Simulation summary

## IrGe (Pnma)
r2SCAN with the coupling to phonons results
r2SCAN Sommerfeld coefficient: 4.44 mJ/(mol K²)
observed: Sommerfeld coefficient 3.52 mJ/(mol K²) (below 6 K, from the heat capacity, on a polycrystal)

## rock-salt TiN (Fm-3m)
r2SCAN with the coupling to phonons results
r2SCAN Sommerfeld coefficient: 3.36 mJ/(mol K²)
observed: Sommerfeld coefficient 3.3 mJ/(mol K²) (B1, low-temperature specific heat)

## orthorhombic magnesium diboride (Cmmm, #65)
r2SCAN with the coupling to phonons results
r2SCAN Sommerfeld coefficient: 2.07 mJ/(mol K²)
observed: MgB2 (P6/mmm): Sommerfeld coefficient 2.529 mJ/(mol K²) (polycrystal, specific heat)

## W2B (I4/m)
r2SCAN with the coupling to phonons results
r2SCAN Sommerfeld coefficient: 6.24 mJ/(mol K²)
observed: W2B (I4/mcm): Sommerfeld coefficient 5.19 mJ/(mol K²)

## β-WB (Cmcm)
r2SCAN with the coupling to phonons results
r2SCAN Sommerfeld coefficient: 2.98 mJ/(mol K²)
observed: WB (I41/amd): Sommerfeld coefficient 2.12 mJ/(mol K²)

## C40 titanium disilicide (P6<sub>2</sub>22, #180)
r2SCAN with the coupling to phonons results
r2SCAN Sommerfeld coefficient: 3.73 mJ/(mol K²)
observed: TiSi2 (face-centred orthorhombic, Fddd): Sommerfeld coefficient 3.36 mJ/(mol K²) (single crystal, low-temperature heat capacity)

## rock-salt ZrN (Fm-3m)
r2SCAN with the coupling to phonons results
r2SCAN Sommerfeld coefficient: 2.82 mJ/(mol K²)
observed: Sommerfeld coefficient 2.66 mJ/(mol K²) (B1, low-temperature specific heat)

## orthorhombic molybdenum hemicarbide
r2SCAN with the coupling to phonons results
r2SCAN Sommerfeld coefficient: 6.49 mJ/(mol K²)
observed: Sommerfeld coefficient 3.41 mJ/(mol K²) for MoC0.5 (α-Mo2C, orthorhombic, carbon ordered, low-temperature heat capacity)